Within r2SCAN, PuIn5 (Cmmm) is found to have a bulk elastic modulus of 51 GPa.

Within r2SCAN, VPd2Au (Pmmm) is found to have a bulk elastic modulus of 171 GPa.

In experiments on SrWO4 (scheelite, I41/a), the bulk modulus is 63 GPa (powder, ADXRD in diamond-anvil cell). strontium tungstate (P2_1/c) was studied in r2SCAN, where its bulk elastic modulus equals 55 GPa.

Ca2Ni4InAs3 (P-4m2) was studied in r2SCAN, where its bulk elastic modulus equals 104 GPa.

Y5ZrAs6 (C2/m) was studied in r2SCAN, where its bulk elastic modulus equals 89 GPa.

Within r2SCAN, V3IrPt2 (P4/mmm) is found to have a bulk elastic modulus of 236 GPa.

BaCa (P4/nmm) was studied in r2SCAN, where its bulk elastic modulus equals 11 GPa.

Zr2Mo2C3 (C2/m) was studied in r2SCAN, where its bulk elastic modulus equals 217 GPa.

Within PET-OMAD-S (machine-learned potential), La4SSe5 (Immm) is found to have a bulk elastic modulus of 43 GPa.

Within SOGGA, La3RuSn (Pm-3m) is found to have a bulk elastic modulus of 61 GPa.

Within r2SCAN, AgGa5Al4 (C2/m) is found to have a bulk elastic modulus of 64 GPa.

Within r2SCAN+U, CuNiF5 (P-1) is found to have a bulk elastic modulus of 49 GPa.

MgTiTeO6 (P-31c) was studied in r2SCAN, where its bulk elastic modulus equals 130 GPa.

Ba3Dy2O5Cl2 (I4/mmm) was studied in r2SCAN, where its bulk elastic modulus equals 73 GPa.

Sr4Cd2As2Se3 (P63/mmc) was studied in r2SCAN+rVV10, where its bulk elastic modulus equals 50 GPa.

NiSnSe (Pca2_1) was studied in r2SCAN, where its bulk elastic modulus equals 99 GPa.